DFT results

Formula	Space group	Theory	Result	experiment
GdNaCl₄	P1̄, #2	r2SCAN+rVV10 shifted to the HSE06 gap	refractive index in the long-wavelength limit 1.73; electronic part of the relative permittivity (εel) 2.99; index of refraction at 589 nm 1.75; birefringence in the long-wavelength limit 0.028; 589 nm birefringence 0.030; Abbe number 49	-
OsLi₆O₆	R3̄, #148	r2SCAN shifted to the HSE06 gap	refractive index in the long-wavelength limit 2.47; electronic part of the relative permittivity (εel) 6.09; birefringence in the long-wavelength limit 0.647; 589 nm birefringence 2.262; direct absorption onset at α = 1 μm⁻¹ 1.47 eV; theoretical excess of the optical onset over the energy gap 0.02 eV	-
C₁₃H₁₈ClNO	P1̄, #2	r2SCAN+rVV10 shifted to the HSE06 gap	refractive index in the long-wavelength limit 1.70; electronic part of the relative permittivity (εel) 2.89; index of refraction at 589 nm 1.73; birefringence in the long-wavelength limit 0.144; 589 nm birefringence 0.161; Abbe number 32	-
Tl2CuNiF6	P4/mmm	r2SCAN+U shifted to the HSE06 gap	refractive index in the long-wavelength limit 1.88; electronic part of the relative permittivity (εel) 3.52; index of refraction at 589 nm 1.99; birefringence in the long-wavelength limit 0.120; 589 nm birefringence 0.229; direct absorption onset at α = 1 μm⁻¹ 2.19 eV	-
ZnAgCl₃	C2/c, #15	r2SCAN+rVV10 shifted to the HSE06 gap	refractive index in the long-wavelength limit 1.84; electronic part of the relative permittivity (εel) 3.40; index of refraction at 589 nm 1.88; birefringence in the long-wavelength limit 0.017; 589 nm birefringence 0.019; Abbe number 35	-
K2WCl2F4	C2/m	r2SCAN+U shifted to the HSE06 gap	refractive index in the long-wavelength limit 1.64; electronic part of the relative permittivity (εel) 2.70; index of refraction at 589 nm 1.67; birefringence in the long-wavelength limit 0.131; 589 nm birefringence 0.144; direct absorption onset at α = 1 μm⁻¹ 3.94 eV	-
ScBiO₃	C2/m, #12	r2SCAN shifted to the HSE06 gap	refractive index in the long-wavelength limit 2.25; electronic part of the relative permittivity (εel) 5.05; index of refraction at 589 nm 2.33; birefringence in the long-wavelength limit 0.090; 589 nm birefringence 0.117; Abbe number 20	-
GaBiNa₂Br₆	R3, #146	r2SCAN shifted to the HSE06 gap with spin–orbit coupling	refractive index in the long-wavelength limit 2.19; electronic part of the relative permittivity (εel) 4.77; index of refraction at 589 nm 2.52; birefringence in the long-wavelength limit 0.014; 589 nm birefringence 0.037; direct absorption onset at α = 1 μm⁻¹ 1.81 eV	-
MoVSc₂O₆	R3, #146	r2SCAN+U shifted to the HSE06 gap	refractive index in the long-wavelength limit 2.19; electronic part of the relative permittivity (εel) 4.82; index of refraction at 589 nm 2.28; birefringence in the long-wavelength limit 0.038; 589 nm birefringence 0.047; direct absorption onset at α = 1 μm⁻¹ 2.59 eV	-
Pb5Zr2Ti3O15	Pmm2	r2SCAN shifted to the HSE06 gap	refractive index in the long-wavelength limit 2.33; electronic part of the relative permittivity (εel) 5.41; index of refraction at 589 nm 2.41; birefringence in the long-wavelength limit 0.013; 589 nm birefringence 0.015; Abbe number 23	PbZr0.4Ti0.6O3 (alloy, P4mm): refractive index = 2.5 (film, at 800 nm, ellipsometry)
PuAgCsSe₃	Cmcm, #63	r2SCAN+rVV10 shifted to the HSE06 gap	refractive index in the long-wavelength limit 2.79; electronic part of the relative permittivity (εel) 7.76; index of refraction at 589 nm 2.25; birefringence in the long-wavelength limit 0.698; 589 nm birefringence 0.723; direct absorption onset at α = 1 μm⁻¹ 1.29 eV	-
Rb2Ba(SeO3)2	R-3m	r2SCAN+rVV10 shifted to the HSE06 gap	refractive index in the long-wavelength limit 1.56; electronic part of the relative permittivity (εel) 2.45; index of refraction at 589 nm 1.58; birefringence in the long-wavelength limit 0.100; 589 nm birefringence 0.109; Abbe number 38	-
C₁₆H₃₀NiO₆	P1̄, #2	r2SCAN+rVV10 shifted to the HSE06 gap	refractive index in the long-wavelength limit 1.64; electronic part of the relative permittivity (εel) 2.70; index of refraction at 589 nm 1.67; birefringence in the long-wavelength limit 0.195; 589 nm birefringence 0.229; Abbe number 30	-
Sr₂SbH	P4/nmm, #129	r2SCAN+rVV10 shifted to the HSE06 gap	refractive index in the long-wavelength limit 2.75; electronic part of the relative permittivity (εel) 7.59; index of refraction at 589 nm 3.26; birefringence in the long-wavelength limit 0.013; 589 nm birefringence 0.020; direct absorption onset at α = 1 μm⁻¹ 1.78 eV	-
C16H36Ag2N4O5	C2	r2SCAN+rVV10 shifted to the HSE06 gap	refractive index in the long-wavelength limit 1.61; electronic part of the relative permittivity (εel) 2.59; index of refraction at 589 nm 1.63; birefringence in the long-wavelength limit 0.050; 589 nm birefringence 0.054; Abbe number 53	-
MnPb₅Sb₂O₁₁	Cmcm, #63	r2SCAN+U shifted to the HSE06 gap	refractive index in the long-wavelength limit 2.29; electronic part of the relative permittivity (εel) 5.23; index of refraction at 589 nm 2.39; birefringence in the long-wavelength limit 0.043; 589 nm birefringence 0.056; direct absorption onset at α = 1 μm⁻¹ 3.07 eV	-